MgIn$_{2}$ in No. 189, (10$\bar{1}$0) facet, film thickness 9.7 Å / LDA / work function: 3.60 eV
Pd7GaAs2 in I4/mmm, (100) surface, 3.9 Å film / HSE06 / work function: 4.74 eV
Sc$_{3}$Mn$_{3}$Al$_{7}$Si$_{5}$ in No. 194, (10$\bar{1}$0) facet, 4 Al termination above Si / r2SCAN / work function: 4.38 eV
dichromium boride in No. 140, (310) facet, spin-restricted / r2SCAN / work function: 4.66 eV; vs measured: Cr2B (phase not stated): work function = 2.58 eV (298 K)
MoCoB in Pnma, (013) surface, no spin / r2SCAN / work function: 4.61 eV
HfTi$_{2}$C$_{3}$ in No. 139, (100) facet, film thickness 9.4 Å / r²SCAN+SOC / work function: 3.63 eV
InNb$_{2}$O$_{6}$ in No. 136, (110) facet / r2SCAN / work function: 4.54 eV
PtNi$_{6}$ in No. 166, (11$\bar{2}$0) facet, film thickness 3.8 Å / r2SCAN / work function: 4.59 eV
V$_{5}$MoFe$_{2}$ in No. 139, (110) facet, V$_{3}$Mo termination above V$_{2}$Fe$_{2}$ / r2SCAN / work function: 4.69 eV
HfZr$_{2}$Si$_{2}$ in No. 127, (100) facet, half a plane of Hf termination above Si / r2SCAN / work function: 3.69 eV
Mn$_{4}$Fe$_{2}$Ga$_{3}$ in No. 164, (11$\bar{2}$0) facet / r2SCAN / work function: 4.47 eV
platinum monoxide in No. 131, (210) facet / r2SCAN / work function: 5.80 eV
In$_{2}$Te in No. 164, (10$\bar{1}$0) facet / r2SCAN / work function: 3.81 eV
DyFe2SiC in Cmcm, (001) surface, ending in DySi over Fe / r2SCAN / work function: 3.43 eV
SrAl$_{2}$H$_{2}$ in No. 164, (10$\bar{1}$1) facet, H termination above H / r2SCAN / work function: 3.76 eV
BaPtSi in P213, (111) surface, ending in Ba over Si / r2SCAN / work function: 3.02 eV
Ni$_{2}$FeO$_{4}$ in No. 227, (111) facet, Ni termination above Fe / r2SCAN / work function: 3.48 eV
tantalum diselenide in No. 166, ultrathin sheet, thickness of 4 layers / HSE06+D3(BJ) / work function: 4.75 eV; vs measured: TaSe2 (P63/mmc): work function = 5.5 eV (film, 4 layers, in-situ ultraviolet photoemission)
LuWN$_{2}$ in No. 62, (112) facet / r²SCAN+rVV10 / work function: 4.20 eV
YWN$_{2}$ in No. 62, (100) facet, N termination above N / r2SCAN / work function: 4.59 eV
ZrOsAs in P-62m, (10-10) surface, ending in Os over ZrOsAs / r2SCAN / work function: 4.68 eV
Ba$_{3}$Pd$_{3}$Cu, (001)-oriented film, approximately 15 Å thick, indexed in the ordered unit cell, with Pt on the outermost Pd sites / r2SCAN / work function: 2.23 eV
La$_{2}$YNi$_{2}$B$_{2}$N$_{3}$ in No. 139, (100) facet, film thickness 3.6 Å / r2SCAN / work function: 2.69 eV
Sc2RuAu in P4/mmm, (100) surface, ending in RuAu over 2 Sc / r2SCAN / work function: 4.28 eV